Calculated properties

HSE06 hybrid DFT gives tetragonal Li2AuI3 in No. 111 a theoretical band gap of 3.0 eV.
TPSS gives normal spinel MgAl2O4 a theoretical band gap of 5.3 eV.
DFT-LDA predicts that monoclinic ordered Zr0.25Ti0.75O2 in No. 8 ((100) plane strained biaxially by +1.6%) has a theoretical band gap of 2.8 eV.
DFT (PBE) gives orthorhombic Mn3Pd11 in No. 65 a theoretical band gap of 0.0 eV.
DD-r2SCANH with spin-orbit coupling predicts that α-BiB3O6 in No. 5 has a theoretical band gap of 6.3 eV. In experiments on it, the band gap is 4.55 eV (single crystal).
GW (G₀W₀@PBE) gives B1 SrS (under uniaxial strain of +3.6% in the [111] direction, other dimensions fixed) a theoretical band gap of 3.9 eV. In the lab, unstrained SrS (Fm-3m) shows a band gap of 4.1 eV (298 K).
PBE+D3(BJ) predicts that the (1 1 0) zinc blende MgSe surface (6.3 Å thick film) has a theoretical band gap of 2.6 eV. Experimentally, bulk MgSe (zinc blende, F-43m) has a band gap of 4.05 eV (300 K).
DFT (PBEsol) predicts that orthorhombic PbLaLuS4 in No. 62 has a theoretical band gap of 1.2 eV.
HSEsol gives trigonal InAl2P2Sb in No. 156 (at the lattice parameters of InAl2P2As) a theoretical band gap of 0.0 eV.
HSE06 hybrid DFT predicts that CdAsP in P4122 has a theoretical band gap of 1.2 eV.
r2SCAN meta-GGA predicts that orthorhombic LuZrCo2Si6 in No. 38 has a theoretical band gap of 0.0 eV.
r2SCAN+rVV10 predicts that triclinic KI5O13 in No. 1 has a theoretical band gap of 3.3 eV.
r2SCAN meta-GGA gives hexagonal LaH2 in No. 189 a theoretical band gap of 0.0 eV. In the lab, LaH2 (Fm-3m) shows a band gap of 0 eV (metallic, no gap).
DFT (PBEsol) predicts that rock salt CsF in No. 225 ((001) plane strained biaxially by -2%) has a theoretical band gap of 5.4 eV. When unstrained CsF (Fm-3m) is measured, the band gap is 9.9 eV.
HSE06@PBE gives zinc blende CdSe in No. 216 ((001) plane strained biaxially by +1.6%) a theoretical band gap of 1.3 eV. When unstrained CdSe (sphalerite, F-43m) is measured, the band gap is 1.7 eV (300 K, direct).
DFT (PBEsol) predicts that a (10-10) slab of Ag (~10 Å thick, outermost Ag replaced by Cu) has a theoretical band gap of 0.0 eV.
r2SCAN meta-GGA predicts that hexagonal ScRhSi in No. 189 has a theoretical band gap of 0.0 eV.
HSE06@PBE gives rhombohedral Ag2TaNbO6 in No. 146 ((11-20) plane strained biaxially by +2.4%) a theoretical band gap of 3.7 eV.
DFT (PBE) gives orthorhombic PdPtSn8 in No. 21 (uniaxial [100] strain of +3%) a theoretical band gap of 0.0 eV.
HSE03 gives tetragonal SnSi2 in No. 119 a theoretical band gap of 0.6 eV.
HSE06 hybrid DFT gives K3B6O10Cl in R3m a theoretical band gap of 6.9 eV.
LAK gives SrCaHf2O6 in P4/mmm a theoretical band gap of 4.5 eV.
HSE06 hybrid DFT gives orthorhombic SrRe2N4 in No. 35 a theoretical band gap of 0.8 eV.
r2SCAN+rVV10 gives orthorhombic BaAl2Se4 in No. 40 a theoretical band gap of 3.3 eV.
r2SCAN meta-GGA gives MgNiIrGa in F-43m a theoretical band gap of 0.0 eV.
r2SCAN meta-GGA predicts that orthorhombic Ca6Ni2Sn in No. 71 has a theoretical band gap of 0.0 eV.
HSE06 hybrid DFT gives monoclinic AlTh2TaO8 in No. 3 a theoretical band gap of 5.6 eV.
r2SCAN+rVV10 gives monoclinic K3ScBr6 in No. 5 a theoretical band gap of 3.9 eV.
DFT (PBE) gives tetragonal NbCo2Al in No. 123 a theoretical band gap of 0.0 eV.
HSE06 hybrid DFT predicts that tetragonal Ag2GaBS4 in No. 82 has a theoretical band gap of 2.8 eV.
DFT (PBEsol) gives the (010) surface of GaAl3PSb3 in Cm (8.5 Å film) a theoretical band gap of 0.7 eV.
HSE06+D3 gives rhombohedral Li2Zn2Se3 in No. 166 a theoretical band gap of 2.5 eV.